First-principles data

[DFT (r2SCAN)] Li2 Mg6 Pd1 [#164]: spectral reflectance R(λ) at 450 nm = 75 %, spectral reflectance R(λ) at 550 nm = 77 %, spectral reflectance R(λ) at 633 nm = 77 %, spectral reflectance R(λ) at 650 nm = 76 %
[DFT (r2SCAN)] pirquitasite (silver zinc tin sulfide) [#82]: in-plane (ab) hole effective mass = 1.1 m₀, mh* along c = 0.54 m₀
[PET-MAD-S 1.6 (machine-learned potential)] Al1 Zn1 Zr1 [#107]: Hill shear modulus = 38.52 GPa, E_Hill = 102.2 GPa, elastic stiffness coefficient c11 = 137.6 GPa, elastic stiffness coefficient c12 = 79.93 GPa, elastic stiffness coefficient c13 = 69.62 GPa, elastic stiffness coefficient c33 = 175.2 GPa
[hybrid DFT (HSE06)] Au1 C1 N1 S1 [#58]: V/N = 21.9 Å^3/atom
[MS0] Cs1 Nb1 Rb2 Se3 Te1 [#8], +3% strain along [010], no Poisson relaxation: calculated energy band gap = 2.16 eV
[r2SCAN+rVV10] PrDyYb2S6 [P21/m]: average Bader charge of Pr = 1.96 e, average Bader charge of Dy = 1.96 e, average Bader charge of Yb = 1.86 e, average Bader charge of S = -1.27 e
[DFT (r2SCAN)] Na23Sb7S31 [C2]: calculated energy band gap = 1.44 eV
[DFT-PBEsol] Fe24 Ni23 Zr1 [#69]: E_f = -0.02 eV per atom
[DFT (r2SCAN)] LiClO4·H2O [#15]: b-axis hole effective mass = 3.8 m₀, valence-band hole effective mass at an angle of 5° to a = 17 m₀, hole effective mass at 5° from the c* axis = 42 m₀
[DFT (r2SCAN)] Sr2Pt3CuGa4 [P-4m2]: Ga 4p electron count per atom (filled states) = 2.3, EF-referenced center of mass of the occupied Ga 4p partial DOS = -3.14 eV
[r2SCAN with HSE06 band edges] SrSeO3 [P21/m], Ni on Sr's site, in the growth that favours it most: energy of formation for net charge 0 with the electron chemical potential at the VBM = 1.57 eV, energy of formation for net charge -1 with the electron chemical potential at the VBM = 5.33 eV, energy of formation for net charge -2 with the electron chemical potential at the VBM = 9.35 eV
[DFT (r2SCAN)] In [I41/acd]: calculated energy band gap = 0.00 eV; vs lab value: In (I4/mmm): band gap = 0 eV (a metal, no gap)
[DFT (r2SCAN)] CrNbO3 [R-3c]: V/N = 11.6 Å^3/atom
[vdW-DF] cubic perovskite strontium ferrate(IV), ε_[001] = +4.5%, uniaxial: wavenumber of the lowest-lying optical phonon at the Brillouin zone centre (negative if imaginary) = -86.40 cm^-1
[DFT (r2SCAN)] weberite-type Gd3TaO7 [#20]: hull distance = 0.0 meV atom⁻¹, crystal binding energy relative to isolated atoms = 7.26 eV per atom, density = 8.37 g/cm3, energy of formation including the spin-orbit interaction = -3.630 eV per atom
[DFT (r2SCAN)] strontium metasilicate [#33]: electron DOS effective mass = 0.52 m₀, effective density of states at the conduction band edge at 300 K = 9.3e+18 per cm³, spacing of the two lowest CBs = 1.02 eV, hole effective mass mp* = 11 m₀, mdh* = 14 m₀, effective valence band density of states (300 K) = 1.3e+21 per cm³
[DFT (r2SCAN)] Mn2FeO3 [Ibam]: E_f = -1.64 eV per atom
[r2SCAN+rVV10] C8H11N4NaO8 [#2]: elastic stiffness C45 = -1.3 GPa, elastic stiffness C46 = 0.0 GPa, elastic stiffness C56 = -0.5 GPa
[DFT (r2SCAN)] Ga2 La6 Pd1 [#189]: density of electronic states at εF = 0.65 per eV per atom
[PET-MAD-S 1.6 (machine-learned potential)] KScGeBr3Cl3 [P1]: Hill shear modulus = 5.06 GPa, E_Hill = 13.60 GPa, Poisson's ratio (Voigt–Reuss–Hill average) = 0.344, polycrystalline longitudinal sound velocity = 2.705 km s⁻¹, S-wave velocity of the polycrystalline material = 1.319 km s⁻¹, Debye temperature from elastic wave velocities = 139.1 K
[DFT (r2SCAN)] Hf1 Nb2 Re3 [#123]: Hf 5d electron count per atom (filled states) = 3.1, EF-referenced center of mass of the occupied Hf 5d partial DOS = -2.42 eV, Nb 4d electron count per atom (filled states) = 4.2, EF-referenced center of mass of the occupied Nb 4d partial DOS = -2.83 eV, Re 5d electron count per atom (filled states) = 6.0, EF-referenced center of mass of the occupied Re 5d partial DOS = -2.43 eV
[r2SCAN+rVV10] RbAmTe4 [P4/nbm]: density of electronic states at εF = 0.47 per eV per atom
[hybrid DFT (HSE06)] Cl6 Ga2 U1 [#14]: calculated minimum direct band gap = 3.12 eV
[DFT (r2SCAN)] Hf1 Na3 S6 V2 [#12]: average Bader charge of Na = 0.86 e, average Bader charge of Hf = 2.26 e, average Bader charge of V = 1.47 e, average Bader charge of S = -1.30 e
[DFT (r2SCAN)] stannite-type Cu2HgSnS4: coefficient of thermal expansion (CTE) in the a direction at 300 K = 11.3 ppm/K, b-axis CTE at 300 K = 11.3 ppm/K, c-axis CTE at 300 K = 6.8 ppm/K
[DFT (r2SCAN)] beta-thorium disilicide: density of electronic states at εF = 0.43 per eV per atom
[hybrid DFT (HSE06)] RuIr3 [Pm-3m] (remark: doubtful: it includes the strain energy of another functional's geometry): E_f = -0.03 eV per atom
[r2SCAN+rVV10] AgGe2TeSe2 [Cmc21]: EF-referenced center of mass of the occupied Te 5s partial DOS = -11.11 eV, Te 5p electron count per atom (filled states) = 4.3, EF-referenced center of mass of the occupied Te 5p partial DOS = -2.56 eV, Se 4p electron count per atom (filled states) = 4.4, EF-referenced center of mass of the occupied Se 4p partial DOS = -3.05 eV
[r2SCAN+rVV10] 1L-PtO2/1L-GeBi2Te4: E_bind = 16.69 meV/Å², van der Waals gap = 3.037 Å
[DFT-PBEsol] WRh [Pmma]: room-temperature resistivity = 11.0 μΩ·cm
[hybrid DFT (HSE06)] glassy O0.6364La0.1818Hf0.1818, electrons trapped by the film itself (remark: this method failed its lab check; a learned potential made the glass): standard deviation of the (0/-1) charge transition level above the VBM across sites = 0.20 eV, standard deviation of the (-1/-2) charge transition level above the VBM across sites = 0.21 eV, standard deviation of the (0/-2) charge transition level above the VBM across sites = 0.20 eV
[r2SCAN+U] Sr3Fe2O7 [I4/mmm] (remark: the magnetic order is undecided): magnetic moment = 0.67 μB per atom